{"formula": "Au₄MgSc₅", "sg": "P4/mmm", "xc": "r²SCAN", "convex hull distance ΔE_hull [meV/atom]": 63, "cohesive energy E_c [eV/atom]": 4.25, "N(E_F) [per eV per atom]": 0.69, "Sommerfeld parameter γ from the bare DOS at E_F [mJ/(mol K²)]": 16.2, "mass density [g cm⁻³]": 8.58, "formation energy with SOC [eV/atom]": -0.722}
{"formula": "Ba2CuO2Se", "sg": "P4/mmm", "xc": "r²SCAN", "convex hull distance ΔE_hull [meV/atom]": 18, "cohesive energy E_c [eV/atom]": 4.72, "N(E_F) [per eV per atom]": 0.14, "Sommerfeld parameter γ from the bare DOS at E_F [mJ/(mol K²)]": 2.04, "mass density [g cm⁻³]": 6.18}
{"formula": "Fe₂TiZr", "sg": "P4/mmm", "xc": "PBEsol+DMFT", "Sommerfeld coefficient γ [mJ/(mol K²)]": 5.972}
{"formula": "ScY₂La₉", "sg": "P4/mmm", "xc": "r²SCAN", "convex hull distance ΔE_hull [meV/atom]": 9, "cohesive energy E_c [eV/atom]": 3.96, "N(E_F) [per eV per atom]": 0.86, "Sommerfeld parameter γ from the bare DOS at E_F [mJ/(mol K²)]": 24.2, "mass density [g cm⁻³]": 5.55}
{"formula": "Ti2PdZn2", "sg": "Cmmm", "xc": "r²SCAN", "convex hull distance ΔE_hull [meV/atom]": 74, "cohesive energy E_c [eV/atom]": 3.63, "N(E_F) [per eV per atom]": 0.61, "Sommerfeld parameter γ from the bare DOS at E_F [mJ/(mol K²)]": 7.25, "mass density [g cm⁻³]": 7.29}
{"formula": "stannite SnHgCu₂S₄", "xc": "r²SCAN", "average atomic volume at room temperature [A^3/atom]": 21.56, "ρ(300 K) [g cm⁻³]": 5.53, "bulk modulus K_0 in the static approximation [GPa]": 71, "K(T = 0 K) [GPa]": 70, "K(T = 300 K) [GPa]": 68, "heat capacity at constant pressure (T = 300 K) [J/(mol K)]": 186.4, "lab value": "density = 5.66 g/cm³ (tetragonal, calculated from X-ray cell)"}
{"formula": "Au₆AgCu₂", "sg": "C2/m", "xc": "r²SCAN", "convex hull distance ΔE_hull [meV/atom]": 38, "cohesive energy E_c [eV/atom]": 3.48, "N(E_F) [per eV per atom]": 0.27, "Sommerfeld parameter γ from the bare DOS at E_F [mJ/(mol K²)]": 5.67, "mass density [g cm⁻³]": 16.05, "formation energy with SOC [eV/atom]": -0.022}
{"formula": "Ru₂ZrN", "sg": "P4/nmm", "case": "cell parameters taken from ZrNb₂N", "xc": "PBEsol+DMFT", "Sommerfeld coefficient γ [mJ/(mol K²)]": 16.760}
{"formula": "Cu₂(CH₄N₂S)(CN)₂", "sg": "P2₁", "xc": "r²SCAN", "Cv (T = 50 K) [J/(mol K)]": 53, "Cv (T = 100 K) [J/(mol K)]": 104, "Cv (T = 200 K) [J/(mol K)]": 169, "Cv (T = 298 K) [J/(mol K)]": 206, "Cv (T = 600 K) [J/(mol K)]": 260, "Cv (T = 1000 K) [J/(mol K)]": 294}
{"formula": "YErSm₂P₄", "sg": "P2/m", "xc": "r²SCAN", "convex hull distance ΔE_hull [meV/atom]": 5, "N(E_F) [per eV per atom]": 0.08, "Sommerfeld parameter γ from the bare DOS at E_F [mJ/(mol K²)]": 1.44, "mass density [g cm⁻³]": 6.01}
{"formula": "Cr3Ir", "sg": "Pm-3n", "xc": "PBEsol+DMFT", "Sommerfeld coefficient γ [mJ/(mol K²)]": 22.228}
{"formula": "AuScO2", "sg": "R-3m", "xc": "r²SCAN", "vibrational entropy at 50 K [J/(mol K)]": 12.8, "vibrational entropy at 100 K [J/(mol K)]": 32.8, "vibrational entropy at 200 K [J/(mol K)]": 68.4, "vibrational entropy at 298 K [J/(mol K)]": 97.6, "vibrational entropy at 600 K [J/(mol K)]": 159.2, "vibrational entropy at 1000 K [J/(mol K)]": 208.0}
{"formula": "Nb₂Se", "sg": "P4/nmm", "xc": "r2SCAN+rVV10", "convex hull distance ΔE_hull [meV/atom]": 7, "cohesive energy E_c [eV/atom]": 6.04, "N(E_F) [per eV per atom]": 0.61, "Sommerfeld parameter γ from the bare DOS at E_F [mJ/(mol K²)]": 4.32, "mass density [g cm⁻³]": 7.71}
{"formula": "WAl₃₁O₄₈", "sg": "R3", "case": "element: W", "xc": "a learned potential, harmonic, at constant volume, on a structure that the potential relaxed and DFT didn't", "constant-volume heat capacity C_V at 298 K (MLIP, harmonic approximation) [J/(mol K)]": 1248}
{"formula": "RhRb₇O₆", "sg": "Ibam", "xc": "r²SCAN", "convex hull distance ΔE_hull [meV/atom]": 48, "cohesive energy E_c [eV/atom]": 3.14, "N(E_F) [per eV per atom]": 0.60, "Sommerfeld parameter γ from the bare DOS at E_F [mJ/(mol K²)]": 19.7, "mass density [g cm⁻³]": 4.11}
{"formula": "hexagonal iron germanide (FeGe)", "case": "uniaxial strain ε = +0.8% along [112̄0]", "xc": "PBEsol+DMFT", "Sommerfeld coefficient γ [mJ/(mol K²)]": 40.08, "lab value": "FeGe (P213): Sommerfeld coefficient = 10.6 mJ/(mol K²) (at low temperatures, from the heat capacity, on single crystals)"}
{"formula": "cesium antimony bromide (Cs3Sb2Br9)", "sg": "P3̄m1", "xc": "r2SCAN+rVV10", "vibrational entropy at 50 K [J/(mol K)]": 207, "vibrational entropy at 100 K [J/(mol K)]": 398, "vibrational entropy at 200 K [J/(mol K)]": 623, "vibrational entropy at 298 K [J/(mol K)]": 759, "vibrational entropy at 600 K [J/(mol K)]": 1001, "vibrational entropy at 1000 K [J/(mol K)]": 1179}
{"formula": "IrNb₆Ta", "sg": "Cmmm", "xc": "r²SCAN", "convex hull distance ΔE_hull [meV/atom]": 29, "cohesive energy E_c [eV/atom]": 6.94, "N(E_F) [per eV per atom]": 0.79, "Sommerfeld parameter γ from the bare DOS at E_F [mJ/(mol K²)]": 14.96, "mass density [g cm⁻³]": 11.14, "formation energy with SOC [eV/atom]": -0.232}
{"formula": "GaPd₆Ba₂P", "sg": "R3̄m", "xc": "r²SCAN", "convex hull distance ΔE_hull [meV/atom]": 3, "cohesive energy E_c [eV/atom]": 4.26, "N(E_F) [per eV per atom]": 0.13, "Sommerfeld parameter γ from the bare DOS at E_F [mJ/(mol K²)]": 3.1, "mass density [g cm⁻³]": 7.97}
{"formula": "HfCo4Si2", "sg": "P42/mnm", "xc": "r²SCAN", "convex hull distance ΔE_hull [meV/atom]": 79, "cohesive energy E_c [eV/atom]": 5.40, "N(E_F) [per eV per atom]": 0.71, "Sommerfeld parameter γ from the bare DOS at E_F [mJ/(mol K²)]": 11.69, "mass density [g cm⁻³]": 8.97, "formation energy with SOC [eV/atom]": -0.452}
{"formula": "D019 titanium trialuminide (TiAl3)", "xc": "GGA-PBEsol", "S(298.15 K) [J/(mol K)]": 94.36, "lab value": "TiAl3 (γ, I4/mmm): standard entropy = 94.6 J/(mol K) (298 K)"}
{"formula": "CuMoTiZr", "sg": "F4̄3m", "xc": "r²SCAN", "convex hull distance ΔE_hull [meV/atom]": 92, "cohesive energy E_c [eV/atom]": 5.03, "N(E_F) [per eV per atom]": 0.74, "Sommerfeld parameter γ from the bare DOS at E_F [mJ/(mol K²)]": 7.00, "mass density [g cm⁻³]": 7.55}
{"formula": "InZn₂MgAc", "sg": "I4̄m2", "xc": "r²SCAN", "convex hull distance ΔE_hull [meV/atom]": 0.0, "cohesive energy E_c [eV/atom]": 2.53, "N(E_F) [per eV per atom]": 0.48, "Sommerfeld parameter γ from the bare DOS at E_F [mJ/(mol K²)]": 5.65, "mass density [g cm⁻³]": 6.95, "formation energy with SOC [eV/atom]": -0.417}
{"formula": "TiHfBa₂O₆", "sg": "Fm3̄m", "xc": "r2SCAN, harmonic", "ω_upper/ω_lower of the lowest phonon gap (r2SCAN, 1 if none)": 1.34, "zero-point energy (r2SCAN) [meV/atom]": 55.1, "phonon entropy at 298 K calculated with r2SCAN [J/(mol K)]": 233}
{"formula": "NiLa", "sg": "Pnma", "xc": "r²SCAN", "convex hull distance ΔE_hull [meV/atom]": 9, "cohesive energy E_c [eV/atom]": 4.55, "N(E_F) [per eV per atom]": 0.76, "Sommerfeld parameter γ from the bare DOS at E_F [mJ/(mol K²)]": 3.58, "mass density [g cm⁻³]": 7.28, "lab value": "NiLa (Cmcm): Sommerfeld coefficient = 5 mJ/(mol K²)"}
{"formula": "CuPt3O8", "sg": "R-3m", "xc": "r2SCAN+rVV10", "Cv (T = 50 K) [J/(mol K)]": 30, "Cv (T = 100 K) [J/(mol K)]": 73, "Cv (T = 200 K) [J/(mol K)]": 158, "Cv (T = 298 K) [J/(mol K)]": 215, "Cv (T = 600 K) [J/(mol K)]": 274, "Cv (T = 1000 K) [J/(mol K)]": 289}
{"formula": "La₄PSe₃", "sg": "I4/mmm", "xc": "r2SCAN+rVV10", "convex hull distance ΔE_hull [meV/atom]": 11, "cohesive energy E_c [eV/atom]": 5.77, "N(E_F) [per eV per atom]": 0.48, "Sommerfeld parameter γ from the bare DOS at E_F [mJ/(mol K²)]": 9.04, "mass density [g cm⁻³]": 6.12}
{"formula": "In₃Ag₃Sc₂", "sg": "Pmmm", "xc": "r²SCAN", "convex hull distance ΔE_hull [meV/atom]": 89, "cohesive energy E_c [eV/atom]": 3.25, "N(E_F) [per eV per atom]": 0.69, "Sommerfeld parameter γ from the bare DOS at E_F [mJ/(mol K²)]": 13.04, "mass density [g cm⁻³]": 7.69}
{"formula": "AuAg₂Ge", "sg": "F4̄3m", "xc": "r²SCAN", "convex hull distance ΔE_hull [meV/atom]": 152, "cohesive energy E_c [eV/atom]": 3.16, "N(E_F) [per eV per atom]": 0.19, "Sommerfeld parameter γ from the bare DOS at E_F [mJ/(mol K²)]": 1.84, "mass density [g cm⁻³]": 11.43, "formation energy with SOC [eV/atom]": 0.103}
{"formula": "WCo₂Si₂", "sg": "Fmmm", "xc": "PBEsol+DMFT", "Sommerfeld coefficient γ [mJ/(mol K²)]": 10.295}
{"formula": "BiAuBa₂", "sg": "Fm3̄m", "xc": "r²SCAN", "lowest zone-center optical phonon frequency (negative if imaginary) [cm^-1]": 34.89, "direction-averaged CLTE at room temperature [×10⁻⁶ K⁻¹]": 21.88, "thermodynamic Grüneisen parameter γ_th at room temperature": 1.904, "C_p(300 K) [J/(mol K)]": 102.68, "S(298.15 K) [J/(mol K)]": 234.32}
{"formula": "ZnZr₃O", "sg": "Cmcm", "xc": "r2SCAN, harmonic, at constant volume", "harmonic heat capacity C_V at 298 K (r2SCAN) [J/(mol K)]": 113.0}